We ran r2SCAN meta-GGA on intermetallic SrPtIn4 [Cmcm, orthorhombic] and found that its energy above hull (E_hull) is 0.0 meV per atom, its atomization energy per atom is 3.46 eV per atom, its N(EF) is 0.32 per eV per atom, its unrenormalized Sommerfeld coefficient γ0 is 4.56 mJ/(mol K²), its density ρ is 8.34 g/cm3 and its ΔHf (incl. SOC) is -0.609 eV per atom.
We ran r2SCAN meta-GGA on the lanthanum niobium oxide LaNb8O14 [Pbam, orthorhombic] and found that its energy above hull (E_hull) is 14 meV per atom, its atomization energy per atom is 6.92 eV per atom, its N(EF) is 0.16 per eV per atom, its unrenormalized Sommerfeld coefficient γ0 is 8.7 mJ/(mol K²) and its density ρ is 6.51 g/cm3.
When the barium strontium bismuth oxide BaSrBiO4 [I4mm, tetragonal] is calculated with r2SCAN meta-GGA, the energy above hull (E_hull) is 88 meV per atom, the atomization energy per atom is 4.69 eV per atom, the N(EF) is 0.10 per eV per atom, the unrenormalized Sommerfeld coefficient γ0 is 1.68 mJ/(mol K²), the density ρ is 6.70 g/cm3 and the ΔHf (incl. SOC) is -2.127 eV per atom.
We ran r2SCAN meta-GGA on Sr2Zn4In3Al [P-4m2] and found that its energy above hull (E_hull) is 60 meV per atom, its atomization energy per atom is 2.37 eV per atom, its N(EF) is 0.37 per eV per atom, its unrenormalized Sommerfeld coefficient γ0 is 8.6 mJ/(mol K²) and its density ρ is 5.83 g/cm3.
When intermetallic GdCd2 [P6/mmm, hexagonal] is calculated with r2SCAN meta-GGA, the energy above hull (E_hull) is 0.0 meV per atom, the atomization energy per atom is 2.42 eV per atom, the N(EF) is 0.61 per eV per atom, the unrenormalized Sommerfeld coefficient γ0 is 4.35 mJ/(mol K²) and the density ρ is 8.59 g/cm3.
We ran r2SCAN meta-GGA on the tungsten manganese carbide W3Mn3C [Fd-3m, cubic] and found that its energy above hull (E_hull) is 68 meV per atom, its atomization energy per atom is 5.87 eV per atom, its N(EF) is 0.41 per eV per atom, its unrenormalized Sommerfeld coefficient γ0 is 6.79 mJ/(mol K²), its density ρ is 13.54 g/cm3 and its ΔHf (incl. SOC) is 0.026 eV per atom.
When the scandium arsenide Sc2As [P-62m, hexagonal] is calculated with r2SCAN meta-GGA, the energy above hull (E_hull) is 25 meV per atom, the atomization energy per atom is 4.72 eV per atom, the N(EF) is 0.49 per eV per atom, the unrenormalized Sommerfeld coefficient γ0 is 3.42 mJ/(mol K²) and the density ρ is 4.58 g/cm3.
We ran r2SCAN meta-GGA on the iron platinum oxide Fe3PtO [Pm-3m, cubic] and found that its energy above hull (E_hull) is 317 meV per atom, its atomization energy per atom is 4.91 eV per atom, its N(EF) is 0.87 per eV per atom, its unrenormalized Sommerfeld coefficient γ0 is 10.20 mJ/(mol K²), its density ρ is 10.29 g/cm3 and its ΔHf (incl. SOC) is -0.401 eV per atom.
When intermetallic InGa3Bi [C2/m, monoclinic] is calculated with r2SCAN meta-GGA, the energy above hull (E_hull) is 136 meV per atom, the atomization energy per atom is 2.54 eV per atom, the N(EF) is 0.37 per eV per atom, the unrenormalized Sommerfeld coefficient γ0 is 4.35 mJ/(mol K²), the density ρ is 7.45 g/cm3 and the ΔHf (incl. SOC) is 0.106 eV per atom.
When Cu2SbTe [P-6m2, hexagonal] is calculated with r2SCAN meta-GGA, the energy above hull (E_hull) is 103 meV per atom, the atomization energy per atom is 3.11 eV per atom, the N(EF) is 0.43 per eV per atom, the unrenormalized Sommerfeld coefficient γ0 is 4.08 mJ/(mol K²), the density ρ is 7.83 g/cm3 and the ΔHf (incl. SOC) is 0.046 eV per atom.
When the silver chromium zirconium sulfide Ag2CrZr2S6 [P2/c, monoclinic] is calculated with r2SCAN meta-GGA, the energy above hull (E_hull) is 89 meV per atom, the atomization energy per atom is 4.64 eV per atom, the N(EF) is 0.36 per eV per atom, the unrenormalized Sommerfeld coefficient γ0 is 9.5 mJ/(mol K²) and the density ρ is 4.80 g/cm3.
When intermetallic Ta2MnPd8 [C2/m, monoclinic] is calculated with r2SCAN meta-GGA, the energy above hull (E_hull) is 93 meV per atom, the atomization energy per atom is 5.12 eV per atom, the N(EF) is 0.53 per eV per atom, the unrenormalized Sommerfeld coefficient γ0 is 13.9 mJ/(mol K²), the density ρ is 12.41 g/cm3 and the ΔHf (incl. SOC) is -0.395 eV per atom.
When the rhodium platinum antimonide RhPt3Sb4 [P2/m, monoclinic] is calculated with r2SCAN meta-GGA, the energy above hull (E_hull) is 10 meV per atom, the atomization energy per atom is 4.53 eV per atom, the N(EF) is 0.41 per eV per atom, the unrenormalized Sommerfeld coefficient γ0 is 7.76 mJ/(mol K²), the density ρ is 11.96 g/cm3 and the ΔHf (incl. SOC) is -0.424 eV per atom.
We ran r2SCAN meta-GGA on the lanthanum rhodium germanide La2RhGe2 [C2/m, monoclinic] and found that its energy above hull (E_hull) is 50 meV per atom, its atomization energy per atom is 5.15 eV per atom, its N(EF) is 0.70 per eV per atom, its unrenormalized Sommerfeld coefficient γ0 is 8.20 mJ/(mol K²) and its density ρ is 7.33 g/cm3.
We ran r2SCAN meta-GGA on the praseodymium manganese germanide PrMnGe [P4/nmm, tetragonal] and found that its energy above hull (E_hull) is 0.0 meV per atom, its N(EF) is 0.06 per eV per atom, its unrenormalized Sommerfeld coefficient γ0 is 0.42 mJ/(mol K²), its density ρ is 6.72 g/cm3 and its net magnetisation without the 4f contribution is 0.00 μB per formula unit.
When intermetallic IrZn3 [I4/mmm, tetragonal] is calculated with r2SCAN meta-GGA, the energy above hull (E_hull) is 13 meV per atom, the atomization energy per atom is 3.15 eV per atom, the N(EF) is 0.31 per eV per atom, the unrenormalized Sommerfeld coefficient γ0 is 2.88 mJ/(mol K²), the density ρ is 11.87 g/cm3 and the ΔHf (incl. SOC) is -0.251 eV per atom.
We ran r2SCAN meta-GGA on La2PtZn3 [Pmm2] and found that its energy above hull (E_hull) is 17 meV per atom, its atomization energy per atom is 3.66 eV per atom, its N(EF) is 0.65 per eV per atom, its unrenormalized Sommerfeld coefficient γ0 is 9.18 mJ/(mol K²), its density ρ is 8.16 g/cm3 and its ΔHf (incl. SOC) is -0.662 eV per atom.
When intermetallic Mg6RhAg [I4/mmm, tetragonal] is calculated with r2SCAN meta-GGA, the energy above hull (E_hull) is 40 meV per atom, the atomization energy per atom is 2.53 eV per atom, the N(EF) is 0.32 per eV per atom, the unrenormalized Sommerfeld coefficient γ0 is 6.00 mJ/(mol K²) and the density ρ is 3.87 g/cm3.
When Sr2CaMnO6 [Pm] is calculated with r2SCAN+U, the energy above hull (E_hull) is 134 meV per atom, the N(EF) is 0.43 per eV per atom, the unrenormalized Sommerfeld coefficient γ0 is 10.2 mJ/(mol K²) and the density ρ is 4.54 g/cm3.
When Hf6IrIn2 [P-62m] is calculated with r2SCAN meta-GGA, the energy above hull (E_hull) is 7 meV per atom, the atomization energy per atom is 5.98 eV per atom, the N(EF) is 0.87 per eV per atom, the unrenormalized Sommerfeld coefficient γ0 is 18.45 mJ/(mol K²), the density ρ is 12.9 g/cm3 and the ΔHf (incl. SOC) is -0.417 eV per atom.
We ran r2SCAN meta-GGA on CaPtInGa [C2/m] and found that its energy above hull (E_hull) is 0.0 meV per atom, its atomization energy per atom is 4.09 eV per atom, its N(EF) is 0.39 per eV per atom, its unrenormalized Sommerfeld coefficient γ0 is 3.68 mJ/(mol K²), its density ρ is 8.34 g/cm3 and its ΔHf (incl. SOC) is -0.828 eV per atom.
When intermetallic PtHg2 [P4/mmm, tetragonal] is calculated with r2SCAN meta-GGA, the energy above hull (E_hull) is 19 meV per atom, the atomization energy per atom is 2.31 eV per atom, the N(EF) is 0.30 per eV per atom, the unrenormalized Sommerfeld coefficient γ0 is 2.13 mJ/(mol K²), the density ρ is 14.77 g/cm3 and the ΔHf (incl. SOC) is -0.122 eV per atom. Experimentally, PtHg2 (P4/mmm) has a density of 15.6 g/cm³ (PtHg2 type, tetragonal, calculated from lattice parameters) and a formation enthalpy of -44.4 kJ/mol, or -0.1534 eV/atom (quoted).
When Ni5IrGa6 [C2/m] is calculated with r2SCAN meta-GGA, the energy above hull (E_hull) is 62 meV per atom, the atomization energy per atom is 4.31 eV per atom, the N(EF) is 0.49 per eV per atom, the unrenormalized Sommerfeld coefficient γ0 is 13.8 mJ/(mol K²), the density ρ is 10.16 g/cm3 and the ΔHf (incl. SOC) is -0.353 eV per atom.
When the barium actinium palladium phosphide BaAcPd2P2 [P-3m1, trigonal] is calculated with r2SCAN meta-GGA, the energy above hull (E_hull) is 0.0 meV per atom, the atomization energy per atom is 4.68 eV per atom, the N(EF) is 0.24 per eV per atom, the unrenormalized Sommerfeld coefficient γ0 is 3.36 mJ/(mol K²), the density ρ is 7.48 g/cm3 and the ΔHf (incl. SOC) is -1.256 eV per atom.
When LaPdAl [P-62m] is calculated with r2SCAN meta-GGA, the energy above hull (E_hull) is 0.0 meV per atom, the atomization energy per atom is 4.71 eV per atom, the N(EF) is 0.68 per eV per atom, the unrenormalized Sommerfeld coefficient γ0 is 4.83 mJ/(mol K²) and the density ρ is 6.84 g/cm3.
We ran r2SCAN meta-GGA on NiSe [R3m] and found that its energy above hull (E_hull) is 12 meV per atom, its atomization energy per atom is 3.93 eV per atom, its N(EF) is 0.37 per eV per atom, its unrenormalized Sommerfeld coefficient γ0 is 1.74 mJ/(mol K²) and its density ρ is 7.12 g/cm3. As measured, it has a density of 7.114 g/cm³ (γ, millerite type, powder, X-ray). As measured, NiSe (phase not stated) has a cohesive energy of 728 kJ/mol (heats of formation).
We ran r2SCAN meta-GGA on the zirconium selenide Zr9Se2 [I41/amd, tetragonal] and found that its energy above hull (E_hull) is 26 meV per atom, its atomization energy per atom is 5.67 eV per atom, its N(EF) is 1.00 per eV per atom, its unrenormalized Sommerfeld coefficient γ0 is 25.9 mJ/(mol K²) and its density ρ is 6.67 g/cm3.
When MgNi3Si2 [P63/mmc] is calculated with r2SCAN meta-GGA, the energy above hull (E_hull) is 24 meV per atom, the atomization energy per atom is 4.64 eV per atom, the N(EF) is 0.40 per eV per atom, the unrenormalized Sommerfeld coefficient γ0 is 5.70 mJ/(mol K²) and the density ρ is 5.80 g/cm3.
When Sr2Ru2P2N [C2/m, monoclinic] is calculated with r2SCAN meta-GGA, the energy above hull (E_hull) is 84 meV per atom, the atomization energy per atom is 4.88 eV per atom, the N(EF) is 0.43 per eV per atom, the unrenormalized Sommerfeld coefficient γ0 is 7.07 mJ/(mol K²) and the density ρ is 5.79 g/cm3.
We ran r2SCAN meta-GGA on the gallium zirconium sulfide GaZrS [P4/nmm, tetragonal] and found that its energy above hull (E_hull) is 29 meV per atom, its atomization energy per atom is 5.07 eV per atom, its N(EF) is 0.40 per eV per atom, its unrenormalized Sommerfeld coefficient γ0 is 2.82 mJ/(mol K²) and its density ρ is 5.96 g/cm3.
When the tin selenide Sn2Se3 [P-3m1, trigonal] is calculated with r2SCAN+rVV10, the energy above hull (E_hull) is 24 meV per atom, the atomization energy per atom is 3.44 eV per atom, the N(EF) is 0.32 per eV per atom, the unrenormalized Sommerfeld coefficient γ0 is 3.80 mJ/(mol K²), the density ρ is 6.03 g/cm3 and the ΔHf (incl. SOC) is -0.427 eV per atom.
We ran r2SCAN meta-GGA on intermetallic Ba6Sr7Ca16 [Fm-3m, cubic] and found that its energy above hull (E_hull) is 65 meV per atom, its atomization energy per atom is 1.95 eV per atom, its N(EF) is 0.95 per eV per atom, its unrenormalized Sommerfeld coefficient γ0 is 65.0 mJ/(mol K²) and its density ρ is 2.20 g/cm3.